Calculations on Bi on Cu's site in Bi2CuSbO6 (P21/c) with HSE06 (remark: further charges may be stable) yield an E(2+/0) - E_VBM of 1.63 eV and an E_CBM - E(2+/0) of 1.24 eV.
With r2SCAN+rVV10, we obtain for HoAs(100) [Fm-3m] on top of WTe2(001) [Pmn2_1] a work of separation of 0.40 J m⁻², a minimum interfacial distance of 3.29 Å and a work function difference (film minus the substrate) of -0.63 eV.
With PBE0, we obtain for a pair made of oxygen-site nitrogen and aluminum-site magnesium in corundum (alumina) (remark: Mg_Al–N_O(+4) can rearrange into a lower defect; Mg_Al–N_O(+4) may not be converged) an E(4+/3+) - E_VBM of 0.48 eV.
With r2SCAN, we obtain for Mg14AlSi (P-6m2, #187) an unscreened Drude plasma energy of 5.26 eV, a minimum unscreened plasma energy over polarizations of 5.10 eV, a first (lowest) plasmon energy of 11.76 eV, a plasmonic figure of merit −ε′/ε″ at 633 nm of 1.9, a solar absorptance at zero transmittance of 14 % and a T_vis of a 10 nm film of 18 %.
Calculations on a vacant sulfur site in RuPS (P2_1/c, #14) with r2SCAN with HSE06 band edges yield an emission FWHM at room temperature for hole capture in charge state 0 of 0.21 eV.
With r2SCAN, we obtain for Ca2Zn (I4/mmm, #139) a lightness (L*) of 89, a colour parameter a* of -4, a CIE 1976 b* coordinate of 19 and a chroma C* of 20.
Calculations on SrCaMnGaO5 (C2, #5) with r2SCAN+U yield a phonon cut-off frequency ν_max of 772 cm-1, an average phonon frequency of 324 cm-1, a Debye temperature from the mean phonon frequency of 622 K, a width of the largest phonon bandgap of 14 cm-1, a vibrational energy at 0 K of 60.3 meV per atom and a c_v at 298 K of 0.539 J g⁻¹ K⁻¹.
Calculations on the (10-10) surface of BaCoO2 (P3121) (ending in O over Ba and, on the other side, ending in O over BaCo) with r2SCAN+U yield an avg. surface energy γ_s of 0.92 J m⁻² and a half the trace of the mean surface stress tensor (tensile positive) of -0.1 N/m.
With r2SCAN+rVV10 shifted to the HSE06 gap, we obtain for RbSbH2Br8 (P-1, #2) a n(589 nm) at 24° from c of 2.00, a 589 nm refractive index along an indicatrix axis inclined at 39° to a of 2.17 and an index of refraction at 589 nm along a principal axis tilted 46° from b of 2.26.
With r2SCAN+U, we obtain for ordered K2.75Li0.25MnO4 (I-42m, #121) a maximum local spin magnetic moment μ_spin within a sphere of 1.54 Bohr magnetons, an average spin splitting in the highest 1 eV of occupied states of 0.009 eV and an average spin splitting within 1 eV above the conduction band minimum of 0.007 eV.
Calculations on rocksalt thorium monocarbide with r2SCAN yield a bulk modulus K of 139 GPa. As measured, ThC (Fm-3m) has a bulk modulus of 147 GPa (for a composition of about ThC₀.₉₅, at 300 K, by x-ray diffraction under pressure, on a powder).
With r2SCAN, we obtain for a MoB/GaAs(110) Schottky junction a specific interfacial energy of 1.87 J m⁻².